DFT results

| crystal | space group | case | observed | functional | remark | result |
|---|---|---|---|---|---|---|
| MgCuIn2 | Cmcm | - | - | r²SCAN+rVV10 | - | density 6.65 g/cm³; energy above competing phases 19 meV/atom; cohesive energy 2.90 eV/atom; states at Fermi level 0.24 per eV per atom |
| C4H12CaO10 | P-1 | Cl replacing O, atomic position 2i: 0.3, 0.14, 0.4 | - | DD-RSH-CAM | - | transition level above valence band (+1/-1) 5.36 eV; transition level below conduction band (+1/-1) 3.91 eV |
| RuCuAl | P4/nmm | in the FeCuAl lattice | - | DFT-r2SCAN | - | calculated band gap 0.00 eV |
| K3F2Br | Immm | +3% strain applied along the [100] axis | - | DFT-r2SCAN | - | static dielectric constant 5.5 |
| γ′-TiCo3 | - | - | volume = 11.80 Å³/atom (diffraction) | MEAM (force field) | - | volume 11.7 Å³ per atom |
| RuIr3 | Pm-3m | - | - | DFT-r2SCAN | - | permittivity at 633 nm (ε1) -22; permittivity at 633 nm (ε2) 42 |
| C24H24MnN2O8 | P-1 | - | - | r²SCAN+rVV10 shifted to the HSE06 gap | - | refractive index at long wavelengths 1.80; electronic permittivity 3.24; refractive index at 589 nm 1.85; birefringence at long wavelengths 0.496; birefringence at 589 nm 0.579; onset of direct absorption at 1 per μm 2.70 eV |
| Na2Te4O9 (disodium tetratellurite) | P-1 | - | - | DFT-r2SCAN | - | distance to the next valence band 0.11 eV |
| NbSnSb | Fmmm | - | - | DFT-r2SCAN | - | field gradient Vzz (Nb) -6.13 ×10²¹ V/m²; field gradient's asymmetry (Nb) 0.51; quadrupole coupling size (Nb) 47.4 MHz; highest NQR line (Nb) 7.74 MHz; field gradient Vzz (Sn) -17.4 ×10²¹ V/m²; field gradient's asymmetry (Sn) 0.75 |
| NiTa2O6 (nickel tantalate) | P42/mnm | neutral missing O atom, O-rich chemical potentials, position 8j, (x, y, z) = (0.3, 0.3, 0.33) | - | r²SCAN+U | - | formation energy 6.43 eV |
| Bi2OS2 | C2/m | - | - | r²SCAN+rVV10 | - | elastic constant (C46) -8.5 GPa |
| LiSmSn | P63mc | - | - | DFT-r2SCAN | - | colour CIELAB (L*) 74; colour CIELAB (a*) 1; colour CIELAB (b*) 10; colour CIELAB (C*) 10 |
| Cu3In2Ge | P6/mmm | in the Ni3In2Ge lattice | - | MACE-MPA-0 (machine-learned potential) | - | lowest optical phonon at the zone centre (negative if imaginary) 23.14 cm⁻¹ |
| amorphous La43Ga37Nb20 oxide | - | - | - | r²SCAN+rVV10 | a learned potential made the glass | electronic dielectric constant 3.99; static dielectric constant 19.4 |
| LaPd4Al | Cmmm | - | - | DFT-r2SCAN | - | colour CIELAB (L*) 80; colour CIELAB (a*) 0.00; colour CIELAB (b*) 5; colour CIELAB (C*) 5 |
| SrMg2As2 | P-3m1 | - | - | HSE06 + SOC | - | undoped carriers of each sign (900 K) 1.1e+15 per cm³ |
| Co3Ni2Pt3 | Immm | - | - | DFT-r2SCAN | - | sizes of spin moments (with spin-orbit coupling, Co) 2.12 μB; sizes of spin moments (with spin-orbit coupling, Ni) 0.88 μB; sizes of spin moments (with spin-orbit coupling, Pt) 0.37 μB; net spin moment (with spin-orbit coupling) 8.66 μB per formula unit |
| Sc3Ni | Cmcm | -3% isotropic strain within the (001) plane | - | DFT-PBEsol | - | volume 19.3 Å³ per atom |
| (0001)-oriented Ti4InGaN2 surface | P-6m2 | terminated by half a layer of In, with Ti beneath | - | DFT-r2SCAN | - | surface energy 1.79 J/m² |
| Ni3RhTe8 | C2/m | - | - | r²SCAN+rVV10 | - | width of hyperbolic range 0.00 eV; mean interband ε2 from 800 to 2500 nm 40 |
| LiYbF4 (lithium ytterbium tetrafluoride) | I41/a | evaluated at temperature T = 300 K | - | DFT-r2SCAN | - | frequency below which heat is carried (50%) 46 cm-1; frequency below which heat is carried (90%) 171 cm-1 |
| Co2Al3Si | Fd-3m | - | - | DFT-r2SCAN | - | mean Bader basin volume (Co) 20.3 Å³; mean Bader basin volume (Al) 6.9 Å³; mean Bader basin volume (Si) 13.3 Å³ |
| HfPd7Ge2 | I4/mmm | - | - | DFT-r2SCAN | - | nearest neighbours (Pd–Ge) 2.51 Å; nearest neighbours (Hf–Pd) 2.82 Å; nearest neighbours (Pd–Pd) 2.82 Å |
| Nb2Se3(10-1)/Pd2B(010) | - | - | - | r²SCAN+rVV10 | - | work of separation 1.05 J/m²; shortest distance across 2.46 Å; contact potential 0.262 eV |